Calculated properties

DFT-r2SCAN gives LuScO3 (P63cm, no. 185) (remark: signs depend on the cell's orientation) a r33^el of -0.25 pm/V, a r13^el of 0.12 pm/V and a r51^el of 0.11 pm/V. DFT-HSE06 gives the (11-2) surface of CuNiO2 (C2/m, no. 12) (outermost layer O, subsurface CuNi, from the bulk band edges) a CBM depth below vacuum of 2.54 eV. DFT-r2SCAN gives CaIr2P2 (P3221, no. 154) a first-neighbor distance r(Ir–P) of 2.24 Å and a first-neighbor distance r(Ca–P) of 3.00 Å. DFT-r2SCAN predicts that CaRh4Ga2Si (R-3m, no. 166) has a PDOS(EF) of calcium 3d orbitals per eV per atom of Ca of 0.13, a PDOS(EF) of rhodium 4d orbitals per eV per atom of Rh of 0.27, a PDOS(EF) of gallium 4s orbitals per eV per atom of Ga of 0.030, a PDOS(EF) of gallium 4p orbitals per eV per atom of Ga of 0.34 and a PDOS(EF) of silicon 3p orbitals per eV per atom of Si of 0.13. DFT-r2SCAN gives LaYMg6 (P-6m2, no. 187) an intraband plasma frequency of 2.57 eV, a Fermi-surface rms average of vF of 2.69 ×10⁵ m/s, an interconnect figure of merit ρλ of 22.3 ×10⁻¹⁶ Ω m², a min. plasma freq. of 2.52 eV, a maximum plasma frequency of 2.60 eV and a ρλ along the most favorable axis of 22.0 ×10⁻¹⁶ Ω m². r²SCAN+rVV10 predicts that C10H6N2O4 (C2/c, no. 15) has a volume per atom of 9.9 Å³/atom. In experiments on it, the volume is 10.68 Å³/atom (293 K, diffraction). DFT-r2SCAN predicts that Ta6Cr5Fe (Immm) has an on-site magnetic moment m_Fe of -0.48 Bohr magnetons. PET-OMat-S (machine-learned potential) predicts that ZrAu2Ga (Fm-3m, no. 225) has a volume per atom of 18.6 Å³/atom. DFT-r2SCAN gives PuCoSb (F-43m, no. 216) an electron DOS effective mass of 23 m₀, a 300 K effective density of conduction-band states NC of 2.8e+21 per cm³, an energy offset of the next same-spin conduction band of 0.00 eV, a separation between the spin-up and spin-down conduction band minima of 0.29 eV, a mh* of 0.39 m₀ and a valence-band density-of-states effective mass of 0.72 m₀. r²SCAN+rVV10 predicts that PaICl (C2/m, no. 12) has an average atomic basin volume of protactinium from Bader analysis of 24.3 Å^3, an average atomic basin volume of iodine from Bader analysis of 38.1 Å^3 and an average atomic basin volume of chlorine from Bader analysis of 25.3 Å^3. PET-OMat-S (machine-learned potential) gives ZrMo2C (P63/mmc, no. 194) a volume per atom of 15.2 Å³/atom. DFT-PBEsol gives Cs2NaRhCl6 (Fm-3m, no. 225) (remark: doubtful) an average ε∞ of 3.442 and a n_avg (long-wavelength limit, mean over directions) of 1.855. DFT-HSE06 gives the point defect As_S (site 1 of 3) in Mg3HgS4 (Pmn21, no. 31) (1/16 substitution) a theoretical largest spacing between adjacent energy levels near the Fermi level of 1.347 eV, a theoretical energy gap between occupied and unoccupied states of 1.260 eV, a total spin magnetic moment of the cell of 1 Bohr magnetons and a maximum spin magnetic moment on a single atom of 0.342 Bohr magnetons. DFT-r2SCAN gives the (001) surface of NaGaAs (C2/m, no. 12) (21.3 Å thick film) a specific surface energy of 0.25 J/m². HSE06+SOC gives free carriers (electrons) in scheelite-type CaZnF4 a thermopower at 300 K for a doping level of 1e+18 cm⁻³ of -420 μV/K, a thermopower at 300 K for a doping level of 1e+19 cm⁻³ of -228 μV/K and a thermopower at 300 K for a doping level of 1e+20 cm⁻³ of -77 μV/K. r²SCAN+rVV10 predicts that InGeAsS (P3m1, no. 156) has a Vzz(In) of -11.2 ×10²¹ V/m², an EFG asymmetry (In) of 0.00, an unsigned quadrupole coupling constant (QCC) of In of 210 MHz, a frequency of the uppermost In NQR line of 34.9 MHz, a Vzz(Ge) of -2.66 ×10²¹ V/m² and an EFG asymmetry (Ge) of 0.00. DFT-r2SCAN gives the Vac_O–Vac_La pair in hexagonal La2O3 an ε(−/2−) − Ev of 3.62 eV and an ε(2−/3−) − Ev of 4.32 eV. r²SCAN+rVV10 gives amorphous (Nb2O5)0.308(Ta2O5)0.231(TiO2)0.462 (remark: a learned potential made the glass) a mass per unit volume of 5.338 g/cm3, a modulus of elasticity in tension of 86.444 GPa, a mean cationic coordination number ⟨CN⟩ of 5.511, a mean bond length of 1.941 Å and a formation energy per atom of -3.018 eV per atom. r²SCAN+rVV10 predicts that AgIn5Te8 (P-42m, no. 111) has a mean Bader charge on silver atoms of 0.11 e, a mean Bader charge on indium atoms of 0.80 e and a mean Bader charge on tellurium atoms of -0.51 e. r²SCAN+rVV10 predicts that NaPmBr4 (P2/m) has a volume per atom of 32.6 Å³/atom. BLYP predicts that gamma-MnS (P63mc, no. 186) (moments alternating up-down-up-down) has a net magnetization of 0.00 Bohr magnetons per atom. r²SCAN+rVV10 predicts that the Nb3Ge(110)/Ba3MgNb2O9(11-20) interface has a shortest nearest-neighbour distance across the interface of 2.07 Å and an interfacial dipole energy of 0.73 eV. DFT-HSE06 predicts that NaGaTe2 (I4/mcm, no. 140) has a net magnetization of 0.00 Bohr magnetons per atom. PBE+D3 gives wurtzite BeO an ε(0) of 7.1. Experiment gives it a static permittivity of 7.35 (293 K, dielectric measurement at 2 MHz).